{"compound": "Cu5Si", "space_group": "Cmmm", "method": "DFT-r2SCAN", "remark": "metallic, and in good metals electrons carry most of the heat", "bulk/shear modulus ratio": 3.24, "speed of longitudinal sound waves [km s⁻¹]": 5.30, "transverse elastic wave velocity vt [km s⁻¹]": 2.48, "average acoustic velocity [km s⁻¹]": 2.79, "ΘD [K]": 368, "minimum lattice thermal conductivity [W/(m·K)]": 1.1}
{"compound": "Sc2Mg2AgAu2Zn", "space_group": "P-4m2", "method": "DFT-r2SCAN", "elastic stiffness constant C11 [GPa]": 155, "elastic stiffness constant C12 [GPa]": 41.3, "elastic stiffness constant C13 [GPa]": 79.3, "elastic stiffness constant C33 [GPa]": 118, "elastic stiffness constant C44 [GPa]": 56.8, "elastic stiffness constant C66 [GPa]": 19.3}
{"compound": "trigonal Ga₂TaTi₃C₂", "space_group": "P3m1, no. 156", "method": "DFT-r2SCAN", "imaginary part of the dielectric constant due to interband transitions at 0.5 eV": 32, "imaginary part of the dielectric constant due to interband transitions at 0.75 eV": 33, "imaginary part of the dielectric constant due to interband transitions at 1 eV": 30, "imaginary part of the dielectric constant due to interband transitions at 1.25 eV": 22, "imaginary part of the dielectric constant due to interband transitions at 1.5 eV": 22, "imaginary part of the dielectric constant due to interband transitions at 2 eV": 19}
{"compound": "LiIO3", "space_group": "P63", "system": "+2% uniaxial strain along [0001], other dimensions held", "lab value": "unstrained LiIO3 (P63): electronic permittivity = 3.61 (in the basal plane, measured optical dielectric tensor), refractive index = 1.86 (single crystal); unstrained LiIO3 (α, P63): size of the birefringence = 0.1406 (single crystal, at 1060 nm)", "method": "DFT-PBEsol", "min. optical phonon freq. at Γ (imag. as negative) [1/cm]": 104.0, "⟨ε∞⟩": 3.976, "long-wavelength refractive index n∞ averaged over polarisation directions": 1.994, "optical birefringence (extraordinary minus ordinary)": -0.128}
{"compound": "tetragonal Cu₃Mn", "space_group": "I4/mmm, no. 139", "method": "DFT-r2SCAN", "ρλ along the worst axis [×10⁻¹⁶ Ω m²]": 10.7, "spin polarization P of the electric current [%]": 52}
{"compound": "monoclinic ZnNaSO₄F", "space_group": "C2/c, no. 15", "system": "neutral sodium vacancy (V_Na), 32-atom cell", "method": "DFT-PBEsol", "M_tot per cell [μB]": 1, "max. atomic spin moment ms [μB]": 0.054}
{"compound": "monoclinic AgSnO₅As", "space_group": "C2/c, no. 15", "method": "DFT-r2SCAN", "bulk/shear modulus ratio": 2.71, "speed of longitudinal sound waves [km s⁻¹]": 5.00, "transverse elastic wave velocity vt [km s⁻¹]": 2.49, "average acoustic velocity [km s⁻¹]": 2.79, "ΘD [K]": 352, "minimum lattice thermal conductivity [W/(m·K)]": 1.0}
{"compound": "trigonal Pb₂CaRa₃O₆", "space_group": "P3̄m1, no. 164", "method": "r2SCAN shifted to the HSE06 gap", "direct absorption onset at α = 1 μm⁻¹ [eV]": 3.48, "calculated absorption onset relative to the band gap [eV]": 0.39, "direct absorption onset at α = 10 μm⁻¹ [eV]": 3.65, "direct contribution to the absorption coefficient at 589 nm [per μm]": 0.00, "photovoltaic efficiency limit of a 0.5 μm film from direct optical transitions [%]": 1.2}
{"compound": "Ba2SrTeO6", "space_group": "R-3", "system": "V on Te's site", "method": "r2SCAN with HSE06 band edges", "remark": "further charges may be stable", "zero-phonon line (ZPL) for electron capture at q = 0 [eV]": 3.70, "relaxation energy for electron capture in charge state 0 [eV]": 1.67, "mean energy of the phonons coupled to electron capture by a center of charge 0 [meV]": 54, "HR factor S, lower limit (e⁻ capture, charge state 0)": 31.0, "peak emission energy Eem for electron capture at charge 0 (if radiative) [eV]": 2.03}
{"compound": "orthorhombic Zr₇Hf₂Sc", "space_group": "Immm, no. 71", "method": "DFT-r2SCAN", "Sc 3d partial density of states at the Fermi level per eV per Sc atom": 0.68, "Hf 5d partial density of states at the Fermi level per eV per Hf atom": 0.62, "Zr 4d partial density of states at the Fermi level per eV per Zr atom": 0.91}
{"compound": "monoclinic Cu₂InSb", "space_group": "P2₁/m, no. 11", "method": "DFT (LDA)", "N(E) within ~0.2 eV of EF [states/eV per atom]": 0.320}
{"compound": "perovskite CaSnO₃(010)/tetragonal BiOCl(001) junction", "method": "r2SCAN+rVV10", "work of separation [J/m²]": 0.545, "shortest nearest-neighbor distance across the interface [Å]": 2.80, "potential step due to the interface dipole [eV]": 0.751}
{"compound": "tetragonal Al₂GaP₂As", "space_group": "I4̄m2, no. 119", "system": "+1.5% uniaxial strain along [110]", "method": "DFT-r2SCAN", "min. optical phonon freq. at Γ (imag. as negative) [1/cm]": 99.66, "orientation-averaged phonon thermal conductivity at room temperature [W/(m·K)]": 46.65, "300 K lattice thermal conductivity (LTC) transverse to the c axis [W/(m·K)]": 53.61, "average lattice thermal conductivity of the isotopically pure crystal at room temperature [W/(m·K)]": 47.94}
{"compound": "rhombohedral HfS₂", "space_group": "R3̄m, no. 166", "system": "lithium interstitial (Liᵢ), in the growth that favours it most", "method": "r2SCAN+rVV10 with HSE06 band edges", "defect formation energy E^f for a mid-gap Fermi level [eV]": -0.88}
{"compound": "CdSnAsP", "space_group": "Cc", "system": "at 600 K", "method": "r2SCAN+rVV10", "phonon thermal conductivity along the a axis [W/(m·K)]": 4.2, "κ_lat (b axis) [W/(m·K)]": 4.2, "lattice thermal conductivity κl in the c direction [W/(m·K)]": 4.5}
{"compound": "tetragonal ZnIr₄V₃", "space_group": "P4/mmm, no. 123", "method": "DFT-r2SCAN", "mean Bader atomic volume of vanadium [Å³]": 8.9, "mean Bader atomic volume of iridium [Å³]": 18.2, "mean Bader atomic volume of zinc [Å³]": 10.3}